Task: estimate the r2SCAN with spin–orbit coupling result for HfCo4Ni [F-43m, No. 216].
Answer: magnetic polarization J (spin only) 1.03 T

Task: estimate the r2SCAN with spin–orbit coupling result for Mn2Ga5 [P4/mbm, No. 127].
Answer: magnetic polarization J (spin only) 0.58 T
In experiments on Mn2Ga5 (P4/mbm), the saturation moment per atom is 0.3871 μB (magnetisation measurement).

Q: What does r2SCAN with spin–orbit coupling give for Y2CoGe [Amm2, No. 38]?
A: The magnetic polarization J (spin only) is 0.12 T.

Task: estimate the r2SCAN with spin–orbit coupling result for Co2Ni3 [Fdd2, No. 43].
Answer: magnetic polarization J (spin only) 1.30 T
When Ni0.6Co0.4 (alloy, fcc, Fm-3m) is measured, the saturation magnetisation is 1.16 T.